First-principles data

crystal  symmetry  case  experiment  method  remark  result
ilmenite-type zinc metastannate  -  -  -  r2SCAN shifted to the HSE06 gap  -  ordinary refractive index at 589 nm 2.02; refractive index for 589 nm light polarised parallel to the c-axis 1.98
VBrCl  #156  -  -  r2SCAN+U+rVV10  -  energy above the hull (EAH) 10 meV per atom; density ρ 3.91 g cm⁻³
YVO4  Cmcm  -  YVO4 (I41/amd): volume 13.28 Å³/atom (diffraction)  r²SCAN  -  volume per atom 14.9 A^3/atom
P212121 Ag2SiO3(001) on R-3m B(10-11)  -  -  -  r2SCAN+rVV10 with HSE06 band edges  -  band offset VBM(Ag$_2$SiO$_3$) − VBM(B) -1.49 eV; band offset CBM(Ag$_2$SiO$_3$) − CBM(B) -1.52 eV
Pnma ZrPtGe(100) on I41/a SrWO4(001)  -  -  -  r2SCAN+rVV10  -  shortest nearest-neighbour distance across the interface 2.04 Å; interface dipole potential 0.55 eV
MoTiGeSi$_3$  #5  -  -  GGA-PBEsol  -  ΔE$_f$ -0.53 eV atom⁻¹
Al6Am4O12Se  I-43m  -  -  r²SCAN  -  minimum aluminum–oxygen bond distance d$_{min}$ 1.75 Å; minimum americium–oxygen bond distance d$_{min}$ 2.44 Å; minimum americium–selenium bond distance d$_{min}$ 2.98 Å
Au4In2Bi3  C2/m  -  -  r2SCAN+rVV10  -  Au 5d partial density of states at the Fermi level per eV per Au atom 0.094; In 5s partial density of states at the Fermi level per eV per In atom 0.12; In 5p partial density of states at the Fermi level per eV per In atom 0.32; Bi 6s partial density of states at the Fermi level per eV per Bi atom 0.026; Bi 6p partial density of states at the Fermi level per eV per Bi atom 0.65
C$_{18}$H$_{14}$O$_2$Se$_2$  #2  -1.5% biaxial strain in the (010) plane  -  rVV10  doubtful  electron effective mass 0.97 mₑ
titanium beryllide  #139  -  -  r²SCAN  -  vibrational free energy at 50 K 92 meV per atom; vibrational free energy at 100 K 92 meV per atom; vibrational free energy at 200 K 90 meV per atom; vibrational free energy at 298 K 82 meV per atom; vibrational free energy at 600 K 28 meV per atom; vibrational free energy at 1000 K -95 meV per atom
aluminum telluride  #9  -  -  full matrix elements in PBEsol, on HSE06's bands  -  μ$_p$ (full-matrix-element calculation) 44 cm²/(V s)
Sn$_2$Cd$_2$SiO$_8$  #12  -  -  r2SCAN+rVV10  doubtful: it includes the strain energy of another functional's geometry  ΔE$_f$ -1.80 eV atom⁻¹
Ga$_3$AlY$_2$La$_2$  #115  -  -  HSE  doubtful: it includes the strain energy of another functional's geometry  ΔE$_f$ -0.61 eV atom⁻¹
ScPt2Si2  P4/nmm  (100) surface, 7.7 Å film  -  GGA-PBEsol  -  specific surface energy 1.74 J/m^2
tetradymite-type Bi$_2$Te$_2$Se  -  Te-site N, in the growth that favours it most  -  r2SCAN+rVV10 with HSE06 band edges  -  defect formation energy of the 0 charge state for E$_F$ at the valence band edge 3.42 eV; defect formation energy of the -1 charge state for E$_F$ at the valence band edge 3.42 eV
tau-MnAl  P4/mmm  Lu substituting for Mn, 1 in 16  -  GGA-PBEsol  -  DOS within ~0.4 eV of E$_F$ 0.626 states/eV per atom; spin polarisation in the vicinity of the Fermi level -33.10 %; maximum spin magnetic moment on a single atom 2.510 Bohr magnetons
OsKRbO$_2$F$_4$  #8  -  -  SevenNet-0 (machine-learned potential)  -  volume per atom 16.5 A^3/atom
PdNiNbTa  #99  -  -  r²SCAN  -  unscreened Drude ħω_p 4.48 eV; minimum Drude plasma frequency over polarization directions 3.80 eV; lowest plasmon energy ħω_pl 13.04 eV; solar-weighted absorptance of an optically thick sample 41 %; visible light transmittance of a 10 nm film 13 %; width of the hyperbolic frequency range 0.00 eV
Ga$_8$Pt$_3$Pd$_2$  #65  -  -  r²SCAN  -  reflectivity for light of wavelength 450 nm 50 %; reflectivity for light of wavelength 550 nm 57 %; reflectivity for light of wavelength 633 nm 63 %; reflectivity for light of wavelength 650 nm 64 %
MoFr$_3$F$_6$  #225  -  -  r2SCAN+U  -  energy above the hull (EAH) 0.0 meV per atom; density ρ 6.12 g cm⁻³; formation enthalpy with spin-orbit coupling -2.919 eV atom⁻¹
YSi2  P6/mmm  at 300 K  -  r²SCAN  metallic, and in good metals electrons carry most of the heat; the lattice part leaves out scattering by electrons, so may be too high  lattice contribution to the thermal conductivity 3.1 W/mK; lattice thermal conductivity κ$_l$ in the absence of isotopic disorder 3.1 W/mK; lattice thermal conductivity at a crystallite size of 100 nm 2.8 W/mK; phonon thermal diffusivity 1.6 mm²/s; isochoric heat capacity Cv 1.96 MJ/(m³ K); specific-heat-weighted anharmonic phonon linewidth in percent of frequency 5.3
Hg$_3$PbSeTe$_3$  #25  on the lattice of PbCd3SeTe3  -  HSE  -  theoretical direct gap E$_g$,dir 1.379 eV
chromium silicon telluride  #148  -  highest zone-centre phonon 518 cm⁻¹ (at a low temperature, by Raman spectroscopy, on a single crystal)  r2SCAN+rVV10  without LO-TO splitting  highest-frequency Γ mode without LO–TO splitting 515 cm^-1
Mg$_7$Ge$_9$O$_{24}$  #1  -  -  an optimally tuned hybrid (PBE-based, with a spin-orbit correction)  -  theoretical E$_g$,dir − E$_g$,fund (OT hybrid functional) 0.21 eV